NiFe5 (#123) was studied in WC (remark: not the ground state), where its density of states within about 0.2 eV of the Fermi level equals 0.895 states/eV per atom, its spin polarisation near the Fermi level equals -21.21 % and its largest spin moment on one atom equals 2.482 μB. Within HSE06+SOC, holes in InRh2Nb2Sb (#122) is found to have a highest power factor over relaxation time (with a coefficient of at least 100 microvolt per K, 300 K) of 5.5 ×10¹⁰ W/(m K² s). AuZr2ScN (#123) was studied in r2SCAN, where its shear modulus equals 98.6 GPa, its Young's modulus equals 245 GPa, its Poisson ratio equals 0.24, its density equals 8.44 g/cm³, its hydrostatic bulk modulus equals 158 GPa and its universal anisotropy index equals 0.15. Within r2SCAN, a Ge-on-Si substitution paired with a Sn-on-Si substitution (Ge_Si–Sn_Si) in α-quartz SiO2 (remark: the host may rearrange around Ge_Si–Sn_Si(-2); a lower state of Ge_Si–Sn_Si(-2) may be missing) is found to have a transition level above valence band (-1/-2) of 5.53 eV. InEu3O (#221) was studied in r2SCAN+rVV10, where its mean Bader charge (Eu) equals 1.15 e, its mean Bader charge (In) equals -1.96 e and its mean Bader charge (O) equals -1.47 e. amorphous silicon boron oxynitride (B/(Si+B) = 0.08, N/(N+O) = 0.92) was studied in r2SCAN+rVV10 (remark: a learned potential made the glass), where its density equals 2.965 g/cm³, its Young's modulus equals 245.768 GPa, its mean coordination of the cations equals 3.930, its mean bond length equals 1.719 Å and its formation energy equals -1.181 eV/atom. Sc2PtSi (P21/m) was studied in r2SCAN, where its shear modulus equals 54.8 GPa, its Young's modulus equals 142 GPa, its Poisson ratio equals 0.29, its density equals 6.93 g/cm³, its hydrostatic bulk modulus equals 109 GPa and its universal anisotropy index equals 1.0. CuZrY (#12) was studied in r2SCAN, where its width of hyperbolic range equals 0.00 eV and its mean interband ε2 from 800 to 2500 nm equals 44. An Al-on-Si substitution paired with the Si vacancy (Al_Si–V_Si) in 3C-SiC was studied in HSE06 (remark: Al_Si–v_Si(-1) can rearrange into a lower defect; Al_Si–v_Si can rearrange into a lower defect), where its transition level above valence band (-1/-2) equals 1.81 eV and its transition level below conduction band (-1/-2) equals 0.42 eV. Within r2SCAN shifted to the HSE06 gap, YErLi2Se4 (#10) (remark: 4f levels left out) is found to have a theoretical onset above band gap of 1.15 eV, an onset of direct absorption at 10 per μm of 3.61 eV, a direct absorption at 589 nm of 0.00 per μm and an efficiency of an ideal solar cell 0.5 μm thick by direct absorption of 0.8 %. Ga on Ge's site in α-Ga4GeO8 (C2/m) was studied in r2SCAN with HSE06 band edges, where its zero phonon line (electron capture at charge 0) equals 2.92 eV, its relaxation energy (electron capture at charge 0) equals 1.13 eV, its mean phonon energy (electron capture at charge 0) equals 56 meV, its lower bound on the Huang Rhys factor (electron capture at charge 0) equals 20.0, its classical barrier to nonradiative capture (electron capture at charge 0) equals 0.71 eV and its emission peak if radiative (electron capture at charge 0) equals 1.79 eV. Within r2SCAN shifted to the HSE06 gap+SOC, BiLaO2Te (#107) is found to have a refractive index at 589 nm (across c) of 3.40 and a refractive index at 589 nm (along c) of 3.47. Within r2SCAN+U, V2CoO6 (#38) is found to have a net magnetic moment of 0.00 μB/atom. In experiments on V2CoO6 (P-1), the saturation moment per atom is 0.3556 μB (single crystal, in a saturating field, magnetisation). Within r2SCAN+D4, C4H6N4O3S2 (#2) (under biaxial strain of -1.5% in the (100) plane) is found to have an energy relative to the unstrained cell of 0.363 meV/atom and a mean in-plane stress, positive in tension of -0.390 GPa. Within the study of doping limits (r2SCAN+rVV10, against HSE06's band edges), γ-InSe (#160) is found to have a p-type doping limit above the valence-band top of -0.38 eV. Within HSE06, Rh2I5Br (Cm) is found to have a theoretical smallest direct gap of 2.052 eV and a hole mass (harmonic mean over directions) of 1.147 m_e.